Simulation summary

| Formula | Symmetry | Case | experiment | Method | Remark | Result |
|---|---|---|---|---|---|---|
| AlBP2 | P3m1 | +1.5% strain applied along the [1-100] axis | - | LDA | - | strain energy E_s 2.046 meV per atom; σ (uniaxial, tension positive) 2.817 GPa |
| OsMn2Si | F-43m | - | - | r²SCAN | - | calculated E_gap 0.00 eV |
| tetragonal YC2 | I4/mmm | +2% biaxial strain in the (100) plane | - | GGA-PBE | - | density of states within about 0.2 eV of the Fermi energy 0.278 states/eV per atom; Fermi-surface average of v_F 8.742 10⁵ m/s; strain energy E_s 9.968 meV per atom; average in-plane stress (σ_xx + σ_yy)/2 (tensile > 0) 5.616 GPa |
| MnO2 | Cmcm | - | - | r2SCAN+U | - | magnetic moment 0.00 μB per atom |
| PuSBr | Pmmn | - | - | the Hubbard-I limit (on PBEsol, with multiplets scaled as the lanthanides' are) | - | valency of the f-element ion within the Hubbard-I approximation 3; energy cost of promoting an electron from the occupied bands into the f states within Hubbard-I 3.6 eV |
| ZrH2P2O6 | P-3m1 | - | - | r2SCAN+D4 | - | vacuum level difference across the freestanding monolayer 0.00 eV |
| OsTcLaGe2 | I-4m2 | - | - | r2SCAN+rVV10 | the magnetic order is undecided | highest magnetic moment on any atom 0.19 μ_B; saturation magnetization 0.03 T; spin polarization ratio at the Fermi energy (absolute value) 10 %; magnetic energy difference ΔE = E_other − E_FM (lowest-energy other order) 0.0 meV per magnetic atom |
| Ga4TeSe2S | P3m1 | - | - | LDA | - | calculated E_gap 0.37 eV |
| BaMgSn | P4/nmm | (001) surface | - | r²SCAN | - | electron work function 1.74 eV |
| BaNa2O2 | P-3m1 | ion: Na, by: vacancy, directions: 1 | - | r2SCAN (on a learned potential's structures, which DFT didn't relax again where its forces were small, with any size correction from that potential's own relaxations) | - | Na migration energy E_m (vacancy mechanism) 0.18 eV |
| orthorhombic PbTl3Br5 | - | - | volume 33.08 Å³/atom (diffraction) | r2SCAN+rVV10 | - | cell volume per atom 32.3 Å3/atom |
| Os3Ni2Hf3B2 | P2/m | - | - | r²SCAN | - | magnetic moment 0.00 μB per atom |
| ThMgN2 | P3m1 | - | - | r2SCAN+rVV10 | - | cell volume per atom 16.1 Å3/atom |
| HfRbCsI6 | F-43m | - | - | PET-OMat-S (machine-learned potential) | - | Voigt–Reuss–Hill shear modulus 4.29 GPa; VRH Young's modulus 10.76 GPa; c11 11.33 GPa; c12 5.25 GPa; c44 5.41 GPa |
| 3R-MoS2 | - | free-standing 2D crystal, 2 ML | - | CHGNet 0.3.0+D3(BJ) (machine-learned potential) | - | cleavage energy E_cl 0.47 J/m² |
| Co4HfZrSi4 | Cmmm | - | - | LDA | - | density of states within about 0.4 eV of the Fermi energy 0.537 states/eV per atom; mixing energy relative to Co2HfSi2 and Co2ZrSi2 in the I4/mmm structure 0.250 meV per atom |
| zinc-blende BeTe | - | -0.5% strain applied along the [111] axis | unstrained BeTe (sphalerite, F-43m): a = 5.626 Å (298 K); unstrained BeTe (zincblende, F-43m): density 5.09 g/cm³ (calculated density) | GGA-PBEsol | - | length of lattice vector a 5.601 Å; theoretical density 5.163 g/cm³; mean NN distance 2.421 Å; shortest bond length from Te to its first coordination sphere 2.421 Å; d_max from Te to its first coordination shell 2.427 Å; average Poisson strain 0.089 % |
| stibnite (Sb2S3) | - | - | formation enthalpy -157.7 kJ/mol, or -0.3269 eV/atom (298 K) | r2SCAN+rVV10 | - | enthalpy of formation -0.29 eV atom⁻¹ |
| Bi4Te2O9Br2 | P4mm | - | - | r2SCAN+rVV10 | - | theoretical density 8.20 g/cm³; formation energy ΔE_cp relative to the most competing phases 26 meV per atom; cohesive energy 3.84 eV atom⁻¹ |
| In7GeIrO8 | F-43m | - | - | GGA-PBE | - | enthalpy of formation -1.30 eV atom⁻¹ |
| Li4(BH4)Cl3 | P63cm | - | - | r²SCAN | - | enthalpy of formation -1.21 eV atom⁻¹ |
| Mg2As2O5 | C2/c | - | - | GGA-PBE | - | theoretical density 3.00 g/cm³; formation energy ΔE_cp relative to the most competing phases 31 meV per atom; cohesive energy 4.60 eV atom⁻¹ |
| Ruddlesden-Popper SnBa2O4 | - | - | - | GGA-PBEsol | - | hole effective mass (harmonic mean over directions) 1.700 m_0 |
| hcp Cd | - | - | volume 21.59 Å³/atom (diffraction) | GGA-PBEsol | - | cell volume per atom 21.1 Å3/atom |
| Cd7SSe3Te3 | Cm | - | - | PET-OMat-S (machine-learned potential) | - | lowest optical phonon frequency at Γ (imaginary shown as negative) -49.77 cm⁻¹ |
| Hg2Li3Na3 | Pn-3m | - | - | r²SCAN | - | theoretical density 4.61 g/cm³; formation energy ΔE_cp relative to the most competing phases 48 meV per atom; cohesive energy 1.28 eV atom⁻¹; D(E_F) 0.45 per eV per atom |
| AgIn3 | P4/mmm | - | - | GGA-PBE | - | lowest optical phonon frequency at Γ (imaginary shown as negative) 16.81 cm⁻¹ |
| (100) TiHfO4 surface | I-4m2 | film thickness 7.8 Å | - | GGA-PBE | - | calculated lowest direct band-gap energy E_dir 3.250 eV |
| TiScRbO4 | P21/m | - | - | r2SCAN+rVV10 | - | cell volume per atom 15.3 Å3/atom |
| anti-NiAs-type NbN | - | under biaxial strain of +2% in the (0001) plane | - | GGA-PBEsol | without LO-TO splitting | top zone-centre optical mode 644 cm⁻¹ |
| AlNaK4O4 | I-4 | - | - | GGA-PBE | - | enthalpy of formation -1.65 eV atom⁻¹ |
| NbVCS | R3m | - | - | r²SCAN | - | density of states within about 0.2 eV of the Fermi energy 0.613 states/eV per atom; Fermi-surface average of v_F 3.088 10⁵ m/s; Voigt–Reuss–Hill shear modulus 88.93 GPa; VRH Young's modulus 226.8 GPa; c11 270.1 GPa; c12 48.43 GPa |